compound & symmetry & functional & remark & computed electronic band gap [eV] & expt. \\
\hline
ScPt$_6$Cu & P4/mmm & WC & - & 0.00 & - \\
Na3Tl(TeO3)2 & P-3 & HSE06 & - & 3.67 & - \\
YCu$_3$Se$_3$ & R$\bar{3}$ & r2SCAN & - & 1.37 & YCu3Se3 (trigonal, P-3): band gap = 0.88 eV (thermal gap from conductivity) \\
Li2YAlGe2 & Pmc21 & HSE06 & - & 0.00 & - \\
LiSiON & Pca21 & r2SCAN+rVV10 & - & 6.16 & - \\
Na$_3$Np$_2$TiS$_6$ & C2/m & HSE06 & - & 0.93 & - \\
Er$_2$Fe$_{14}$Co$_3$ & P6$_3$/mmc & r2SCAN & 4f levels left out & 0.00 & - \\
V6RuPd & Pm-3 & PBEsol & - & 0.00 & - \\
MgHg$_4$STe$_4$ & I$\bar{4}$m2 & HSE06 & - & 0.50 & - \\
NaLi2AlH6 & R3 & HSE06 & - & 4.74 & - \\
ErCuO$_2$ & P6$_3$/mmc & HSE06 & 4f levels left out & 3.97 & - \\
HgInTeI & P3m1 & DD-RSH-CAM & - & 1.71 & - \\
Zn$_2$AsP & Pca2$_1$ & HSE06 & - & 1.08 & - \\
Sr4Ge3Si & Pmm2 & r2SCAN & - & 0.00 & - \\
MnGa2O4 & Fd-3m & HSE06 & - & 3.21 & - \\
barium titanium selenide (BaTiSe$_3$) & C222$_1$ & HSE06 & - & 0.00 & BaTiSe3 (P31c): band gap = 0.2 eV (lowest absorption edge in polarised infrared transmission) \\